Crystal	Space group	Case	experiment	Method	Remark	Result
F-43m GaAs(110)/F-43m SiGe(110) junction, lattice match 2	-	-	-	hybrid DFT (HSE06)	this method missed its lab check	valence offset (film less substrate) -0.34 eV; conduction offset (film less substrate) -0.03 eV
As1 Cd1 Sb1	C2	-	-	r²SCAN+rVV10	-	bulk modulus 40 GPa
melt-quenched amorphous O-Al-Hf (25 at.% Al and 12.5 at.% Hf, balance O)	-	Zn_Al, arithmetic mean over sites	-	DFT (r2SCAN)	the same calculation in HSE06 failed its lab check; a learned potential made the glass	transition level above valence band (0/-1) 0.47 eV
melt-quenched amorphous silicon scandium aluminum oxynitride (Si0.79Sc0.13Al0.08O1.241N0.436)	-	-	-	DFT (r2SCAN)	a learned potential made the glass	formation energy -2.456 eV/atom
W2RhPt	Pmm2	-	-	DFT (r2SCAN)	-	elastic constant (C44) 172 GPa; elastic constant (C55) 140 GPa; elastic constant (C66) 149 GPa
Ca2 Cu1 F8	C2/m	-	-	AM05	-	net moment 0.00 μB/atom
B1 Cu2 Dy1 S4	P3121	-	-	DFT (r2SCAN)	4f moments left out	net moment 0.00 μB/atom
YNi4Ga	P-6m2	-	-	DFT (r2SCAN)	-	mean Bader basin volume (Y) 14.6 Å³; mean Bader basin volume (Ni) 13.8 Å³; mean Bader basin volume (Ga) 13.6 Å³
Ge1 In1 V2	P4/mmm	-	-	DFT (PBEsol)	-	volume 15.7 Å³/atom
Na2Cr2O7 (sodium dichromate(VI))	P-1	(011) facet, top layer O, then O and 2 O, from the bulk band edges	-	DFT (r2SCAN)	-	surface electron affinity 5.14 eV
Zr2BiTe	P21/c	-	-	r²SCAN+rVV10	-	nearest neighbours (Zr–Te) 2.87 Å; nearest neighbours (Zr–Bi) 2.92 Å
Fe1 Li1 Mo2 O8	P-1	-	-	r²SCAN+U	-	elastic constant (C11) 147 GPa; elastic constant (C12) 53.6 GPa; elastic constant (C13) 29.9 GPa; elastic constant (C22) 140 GPa; elastic constant (C23) 51.3 GPa; elastic constant (C33) 55.2 GPa
As2 Mo1 Ru1	P21	-	-	r²SCAN+rVV10	-	volume 15.5 Å³/atom
BiS2 (bismuth disulfide)	C2/m	hole transport	-	HSE06 + spin-orbit coupling	-	Seebeck coefficient at 900 K (doping 1e+18 per cm³) 786 μV/K; Seebeck coefficient at 900 K (doping 1e+19 per cm³) 594 μV/K; Seebeck coefficient at 900 K (doping 1e+20 per cm³) 396 μV/K; Seebeck coefficient at 900 K (doping 1e+21 per cm³) 201 μV/K
Al4 Ge1 Ni5	P4/mmm	-	-	hybrid DFT (HSE06)	-	density of states within about 0.2 eV of the Fermi level 0.269 states/eV per atom
HgTe (mercury(II) telluride)	P3221	P_Hg, site fraction 1/12	-	hybrid DFT (HSE06)	-	calculated gap between filled and empty levels 0.000 eV
Co1 Cs2 Se4 V1	Fddd	-	-	r²SCAN+rVV10	-	energy above hull 0.0 meV/atom; cohesive energy 3.88 eV/atom; density 4.55 g/cm³
In1 Pd3	Pm-3m	Cu_In, doped with 25% copper	-	DFT (r2SCAN)	-	density of states within about 0.4 eV of the Fermi level 0.801 states/eV per atom
SrRuO3 (monostrontium ruthenate)	Pnma	-	shear modulus 60.1 GPa (sound velocities)	DFT (r2SCAN)	-	shear modulus 77.3 GPa
Ir1 Zn2 Zr1	Pmmn	-	-	DFT (r2SCAN)	-	states at the Fermi level 0.37 per eV per atom
NiTa2O6 (nickel tantalate)	P42/mnm	Cr_Ni, doped with 25% chromium	-	r²SCAN+rVV10	doubtful: the moment doesn't fit the electron count, so bands are partly filled on this k-mesh	calculated widest gap near the Fermi level 1.854 eV; calculated gap between filled and empty levels 0.000 eV
Nb(110) on Al-ended Ti2AlN(0001) (211 MAX structure)	-	-	-	r²SCAN+rVV10	-	spacing 2.26 Å
C6H6AgLiN4	P21/c	-	-	r²SCAN+rVV10 shifted to the HSE06 gap	-	refractive index at long wavelengths 1.64; electronic permittivity 2.70; refractive index at 589 nm 1.67; birefringence at long wavelengths 0.072; birefringence at 589 nm 0.071; Abbe number 34
Br6 Cs1 In1 U1	P-31c	-	-	r²SCAN+U	-	effective density of valence states at 300 K 1.4e+20 per cm³; distance to the next valence band of its spin 0.00 eV; distance to the valence top of the other spin 0.20 eV
Cs1 Se4 Te1 Tl1	Cm	-	-	DFT (r2SCAN)	-	mean distance from the Cs site to its 10 nearest neighbours 3.725 Å
Cs2 Mn1 Sn1 Te4	Fddd	absolute temperature 300 K	-	r²SCAN+rVV10	-	frequency below which heat is carried in 100 nm grains (50%) 30 cm-1; frequency below which heat is carried in 100 nm grains (90%) 180 cm-1
Al4 Ca1 Gd2 O12 Si1	I41/acd	-	-	r²SCAN+U, at the ground state's structure	-	estimated depth of Ce³⁺'s 5d level below the conduction band 0.55 eV
Mg1 O1 Y2 Zr1	P4/mmm	-	-	DFT (r2SCAN)	-	states at the Fermi level per eV per atom of its element (Y 4d) 0.71; states at the Fermi level per eV per atom of its element (Zr 4d) 1.18; states at the Fermi level per eV per atom of its element (O 2p) 0.049
As1 Cd1 Ge1 P1 Sn1	P1	-	-	DFT (r2SCAN)	-	electron-phonon coupling λ with 0.1 holes per atom in r2SCAN 0.31; logarithmic mean energy of the phonons that couple with 0.1 holes per atom in r2SCAN 11.2 meV; superconducting temperature by anisotropic theory with 0.1 holes per atom in r2SCAN 0.0 K; superconducting temperature with 0.1 holes per atom in r2SCAN 0.0 K
Ba3 Fe10 O20 Sn1	C2/m	-	-	r²SCAN+U	-	energy of formation -2.01 eV/atom
Ca1 Ge1 O5 Si1	C2/c	Al_Si	-	r²SCAN with HSE06 band edges	further charges may be stable	unpaired electrons (charge 0) 1; unpaired electrons (charge -1) 0.00
As6 Ca3 Ce2 Th1	C2/m	-	-	r²SCAN+rVV10 shifted to the HSE06 gap	-	calculated onset above band gap 0.36 eV; onset of direct absorption at 10 per μm 1.48 eV; direct absorption at 589 nm 48 per μm; efficiency of an ideal solar cell 0.5 μm thick by direct absorption 21.8 %